| Formula | Space group | Case | experiment | Functional | Cell volume per atom [Å³ per atom] |
|---|---|---|---|---|---|
| barium hexafluoroplumbate(IV) (BaPbF₆) | R3̄, rhombohedral | - | BaPbF6 (R-3m): volume 15.08 Å³/atom (diffraction) | r²SCAN | 15.1 |
| ZnTeO₄ | Pnc2, orthorhombic | - | - | r²SCAN | 11.0 |
| thallous fluoride (TlF) | P6₃/mmc, hexagonal | - | TlF (Pma2): volume 20.52 Å³/atom (diffraction) | r²SCAN+rVV10 | 25.0 |
| Mn3NbO8 | P1 | - | - | HSE06 | 9.9 |
| pyrite-type manganese ditelluride | Pa3̄, cubic | - | volume 27.89 Å³/atom (diffraction) | GGA-PBEsol | 21.5 |
| lutetium selenide LuSe₂ | C2/m, monoclinic | - | - | r²SCAN | 25.2 |
| intermetallic Mo₃MnRu₂ | P4/mmm, tetragonal | - | - | r²SCAN | 14.7 |
| intermetallic CaCo₂Ga | R3̄m, rhombohedral | - | - | r²SCAN | 18.8 |
| intermetallic Sr₂AlSn₂ | Ibam, orthorhombic | - | - | r²SCAN | 33.3 |
| W₃MoS₃Se₅ | P3m1, trigonal | at 1.5 GPa | - | GFN1-xTB (tight binding) | 17.8 |
| intermetallic Ti₂Ni₂InBi | I4̄2d, tetragonal | - | - | HSE06 | 17.6 |
| barium zinc germanide Ba₃Zn₂Ge₄ | C2/m, monoclinic | - | - | r²SCAN | 27.5 |
| Al₃N₂Sb | I4̄m2, tetragonal | - | - | HISS | 15.3 |
| intermetallic ZrTa₅ | P2/m, monoclinic | - | - | EAM (force field) | 18.7 |
| intermetallic TaNiGa | F4̄3m, cubic | biaxially strained by -1% in the (001) plane | - | MS-PBEl | 15.1 |
| C₁₅H₁₈INO | P1̄, triclinic | - | - | r²SCAN+rVV10 | 9.2 |